DFT results

[PBEsol] AsNO [I2_12_12_1, no. 24], on the lattice of PNO: transverse speed of sound in a polycrystal = 2.185 km/s, elastic Debye temperature = 314.9 K
[PBEsol] Na2LiAgAu2C6 [C2, no. 5]: transverse speed of sound in a polycrystal = 1.965 km/s, elastic Debye temperature = 243.2 K
[PBEsol] InGaAl3P5 [R3m, no. 160]: transverse speed of sound in a polycrystal = 3.644 km/s, elastic Debye temperature = 435.6 K
[PBEsol] CsRbLi3Br5 [Cm, no. 8]: transverse speed of sound in a polycrystal = 1.501 km/s, elastic Debye temperature = 161.8 K
[PBEsol] BaSrMgAs2 [Cmc21]: transverse speed of sound in a polycrystal = 2.365 km/s, elastic Debye temperature = 252.4 K
[PBEsol] Ti2PtNiSi2 [R3m, no. 160]: transverse speed of sound in a polycrystal = 3.360 km/s, elastic Debye temperature = 449.4 K
[PBEsol] Na2Al2OSe3 [C2, no. 5]: transverse speed of sound in a polycrystal = 2.027 km/s, elastic Debye temperature = 242.1 K
[PBEsol] HfPdFeGa [I-4m2]: transverse speed of sound in a polycrystal = 2.140 km/s, elastic Debye temperature = 292.6 K
[PBEsol] Cu2GaAlTe2Se2 [C2, no. 5]: transverse speed of sound in a polycrystal = 2.237 km/s, elastic Debye temperature = 258.1 K
[PBEsol] hcp Sc [P63/mmc]: transverse speed of sound in a polycrystal = 3.306 km/s, elastic Debye temperature = 380.7 K; vs lab value: transverse speed of sound = 3.07 km/s, Debye temperature = 360 K (compiled low-temperature limit)
[PET-OMat-S+D3(BJ) (machine-learned potential)] Co4P4SeS3 [R3, no. 146]: transverse speed of sound in a polycrystal = 4.645 km/s, elastic Debye temperature = 647.6 K
[SevenNet-0 (machine-learned potential)] CoNi2Pt3Cu6 [C2/m, no. 12]: transverse speed of sound in a polycrystal = 1.926 km/s, elastic Debye temperature = 276.8 K
[PET-OMAD-S (machine-learned potential)] TiVC2 [P4/mmm, no. 123]: transverse speed of sound in a polycrystal = 5.577 km/s, elastic Debye temperature = 875.1 K
[PBEsol] TaW [Cmme, no. 67]: transverse speed of sound in a polycrystal = 2.349 km/s, elastic Debye temperature = 307.5 K
[PBEsol] ZnCdGa4O8 [C2/m, no. 12]: transverse speed of sound in a polycrystal = 3.349 km/s, elastic Debye temperature = 504.9 K
[PBEsol] HfV2In [P4/mmm, no. 123], on the lattice of HfZr2In: transverse speed of sound in a polycrystal = 1.691 km/s, elastic Debye temperature = 199.8 K
[MACE-MPA-0 (machine-learned potential)] Sc4FeRu3 [Im-3m, no. 229]: transverse speed of sound in a polycrystal = 2.810 km/s, elastic Debye temperature = 368.8 K
[LDA] ZnCd3SeTe3 [Pmm2]: transverse speed of sound in a polycrystal = 1.708 km/s, elastic Debye temperature = 183.2 K
[PBEsol] SnGe2Si3N8 [R-3m, no. 166]: transverse speed of sound in a polycrystal = 5.678 km/s, elastic Debye temperature = 877.6 K
[SevenNet-0 (machine-learned potential)] Cu2Al2S2TeSe [P1]: transverse speed of sound in a polycrystal = 2.272 km/s, elastic Debye temperature = 272.6 K
[MACE-MPA-0 (machine-learned potential)] Mg5CdHfO8 [Immm]: transverse speed of sound in a polycrystal = 3.653 km/s, elastic Debye temperature = 536.3 K
[MACE-MPA-0 (machine-learned potential)] InGaAlN3 [I212121]: transverse speed of sound in a polycrystal = 3.875 km/s, elastic Debye temperature = 553.5 K
[r²SCAN] ordered LaAl0.25Ga0.75 [C2/m, no. 12]: transverse speed of sound in a polycrystal = 2.354 km/s, elastic Debye temperature = 264.0 K
[PBEsol] Ga5InN6 [Pmm2, no. 25]: transverse speed of sound in a polycrystal = 3.860 km/s, elastic Debye temperature = 559.1 K